Computed values

Ba3Au2Si4 (space group #12) / r²SCAN / Ba 5p orbital occupancy per atom: 6.0 / DOS-weighted average of E − EF over occupied Ba 5p states: -13.63 eV / Au 5d orbital occupancy per atom: 9.7 / DOS-weighted average of E − EF over occupied Au 5d states: -5.02 eV / Si 3p orbital occupancy per atom: 3.4 / DOS-weighted average of E − EF over occupied Si 3p states: -2.60 eV
Cu3GaAl2Se6 (space group #5) / r²SCAN / b-axis hole effective mass: 0.65 mₑ / a-axis hole effective mass: 1.0 mₑ / hole effective mass perpendicular to the ab plane: 1.1 mₑ
Ga3AlBSb5 (space group #160) / HSE06 / DOS near EF (about ±0.2 eV): 0.026 states/eV per atom
MgHg3S2Te2 (space group Amm2) / HISS / theoretical VBM–CBM gap: 0.9 eV
Sr2Ag7Al3 (space group #10) / r²SCAN / elastic tensor component C46: 1.6 GPa
SrLuCuS3 (space group #63) / r²SCAN / density: 5.543 g cm⁻³ / ⟨dNN⟩: 2.493 Å / a-axis lattice constant: 3.893 Å / length of lattice vector b: 12.98 Å / cell parameter along the c axis: 10.02 Å / avg. NN distance at the Lu site (6 neighbors): 2.693 Å [measured: a = 3.911, b = 12.95, c = 10.021 Å (powder XRD, on the paper's own axes)]
TiNiAl6 (space group #12), at 5 GPa / r²SCAN / maximum first-shell bond length around titanium: 2.792 Å / relative volume variation: -3.906 %
WCo4Rh4 (space group Cm), +1% biaxial strain in the (100) plane / HSE06 / DOS near EF (about ±0.2 eV): 0.435 states/eV per atom / spin polarisation near the Fermi level: -30.93 % / largest local magnetic moment (spin contribution): 2.243 Bohr magnetons